Simulation summary

monoclinic NaGeClF₂ (space group P2₁/m, no. 11) was studied in r2SCAN+rVV10, where its V/N equals 18.3 Å³/atom.
Within TPSS, rock salt ZrN is found to have a V/N of 12.1 Å³/atom. Experimentally, ZrN (Fm-3m) has a volume of 11.99 Å³/atom (diffraction).
tetragonal CsBe₄P₃ (space group P4/mmm, no. 123) was studied in r²SCAN, where its V/N equals 17.1 Å³/atom.
Within r2SCAN+rVV10, tetragonal TlBi₃O₄Cl₂ (space group P4/mmm, no. 123) is found to have a V/N of 19.6 Å³/atom.
Within r²SCAN, rhombohedral Y₃H₂S₂ (space group R-3m, no. 166) is found to have a V/N of 17.1 Å³/atom.
Within r²SCAN, La2GaAlO6 (space group R-3) is found to have a V/N of 11.3 Å³/atom.
tetragonal AlInP₂ (space group P-4m2, no. 115) was studied in GGA-PBEsol, where its V/N equals 22.7 Å³/atom.
orthorhombic LuH₂(BH₄) (space group Pban, no. 50) was studied in r2SCAN+D4, where its V/N equals 8.0 Å³/atom.
tetragonal LaRu₂P₂ (space group I4/mmm, no. 139) was studied in optB86b-vdW, where its V/N equals 17.4 Å³/atom.
Within CHGNet 0.3.0 (machine-learned potential), ZnO (space group F-43m) is found to have a V/N of 12.4 Å³/atom. Experiment gives ZnO (P63mc) a volume of 11.90 Å³/atom (293 K, diffraction).
ScNiOsH6 (space group F-43m) was studied in r²SCAN, where its V/N equals 7.8 Å³/atom.
Within r²SCAN, orthorhombic CsNaHg₂P₂ (space group Ibam, no. 72) is found to have a V/N of 32.1 Å³/atom.
Within r²SCAN, rhombohedral YOF (space group R-3m) is found to have a V/N of 13.1 Å³/atom. Experiment gives it a volume of 13.10 Å³/atom (diffraction).
Within GGA-PBEsol, BGa2AlN4 (space group P-42m) is found to have a V/N of 9.6 Å³/atom.
Within SCAN, zinc blende InAs (space group F-43m, no. 216) (at 4.5 GPa) is found to have a V/N of 26.4 Å³/atom. In the lab, InAs (F-43m) at ambient pressure shows a volume of 27.79 Å³/atom (diffraction).
Within GGA-PBE, Lu2Hf5O13 (space group P1) is found to have a V/N of 11.9 Å³/atom.
tetragonal AgLi (space group I4₁/amd, no. 141) was studied in PET-OMAD-S (machine-learned potential), where its V/N equals 15.5 Å³/atom. In experiments on AgLi (Pm-3m), the volume is 15.90 Å³/atom (diffraction).
Within GGA-PBEsol, zinc blende GaSb (at 4 GPa) is found to have a V/N of 26.7 Å³/atom.
Within HSE, orthorhombic Y₂O₂(CO₃) (space group Cmcm, no. 63) is found to have a V/N of 12.1 Å³/atom.
tetragonal K₂AuBr₄ (space group P4/mmm, no. 123) was studied in r²SCAN, where its V/N equals 34.6 Å³/atom.
Within r²SCAN, hexagonal Y₃CoAl₃Ge₂ (space group P-62m, no. 189) is found to have a V/N of 19.2 Å³/atom.
monoclinic CoNbI₆ (space group Pc, no. 7) was studied in r2SCAN+U+rVV10, where its V/N equals 37.5 Å³/atom.
cubic CaMgRhH₆ (space group F-43m, no. 216) was studied in r²SCAN, where its V/N equals 9.1 Å³/atom.
Within r2SCAN+D4, orthorhombic Ag₂HgGeSe₄ (space group Pmn2₁, no. 31) is found to have a V/N of 26.2 Å³/atom.